formula, symmetry, case, lab value, functional, remark, result
SrMnAl4, Pmma, -, -, r2SCAN, -, site moments (Mn) 2.63 μB
FrLiMoO4, F-43m, -, -, r2SCAN+U, -, volume 21.5 Å³ per atom
Cd5ZnS4Se2, P3m1, -, -, Stillinger-Weber (force field), -, bulk modulus 65 GPa
BiMgRuO6, P-31c, -, -, r2SCAN, -, highest phonon frequency 665 cm-1; mean phonon frequency 358 cm-1; Debye temperature of the mean phonon frequency 687 K; widest phonon gap 37 cm-1; zero point energy 66.6 meV/atom; isochoric specific heat at 298 K 0.399 J/(g K)
C2H9B3Cl2N4, P-1, -, -, r2SCAN with spin–orbit coupling, -, valence spin splitting 0.00 meV; valence spin splitting coefficient α 0.00 eV Å; conduction spin splitting 0.00 meV; conduction spin splitting coefficient α 0.00 eV Å
ordered LaSn0.25Ge0.75, Cm, -, -, BEEF-vdW, -, density of states within about 0.4 eV of the Fermi level 0.833 states/eV per atom
Sr2Fe2O5, Ima2, -, "Sr2Fe2O5 (Ima2): band gap 2.0 eV (film, optical transmission edge)", HSE06, -, calculated least direct gap 3.29 eV
Tl2Te3O7, P-1, -, -, r2SCAN, -, formation energy -1.04 eV per atom
Ti5Ir6Ga, Immm, -, -, r2SCAN, -, states at the Fermi level 0.50 per eV per atom
TiMo7, P4/mmm, -, -, r2SCAN, -, interband ε2 (3 eV) 23; interband ε2 (5 eV) 19
Al4PAs2Sb, P-4m2, -, -, PBEsol, -, volume 23.7 Å³ per atom
YVOSe2, C2/m, -, -, PBEsol+SOC, -, "density of states within about 0.2 eV of the Fermi level 0.759 states/eV per atom; largest spin moment on one atom 1.886 μB; largest orbital moment on one atom, in size 0.051 μB"
AlSi4C4N, R3m, -, -, r2SCAN+rVV10, -, calculated band gap 0.42 eV
anti-bixbyite trimagnesium diphosphide, -, "carbon at the phosphorus position (C_{P}), on the 8a site, fractional coordinates 0, 0, 0", -, r2SCAN with HSE06 band edges, further charges may be stable, unpaired electrons (charge 0) 1; unpaired electrons (charge -1) 0.00
Ta4NbRh, Cmmm, -, -, r2SCAN, -, permittivity at 633 nm (ε1) -4.2; permittivity at 633 nm (ε2) 34
Ba2CdAsP, Cmc2_1, -, -, r2SCAN+rVV10, -, field gradient Vzz (Cd) -6.38 ×10²¹ V/m²; field gradient's asymmetry (Cd) 0.71; field gradient Vzz (As) 14.6 ×10²¹ V/m²; field gradient's asymmetry (As) 0.96; quadrupole coupling size (As) 110 MHz; highest NQR line (As) 62.6 MHz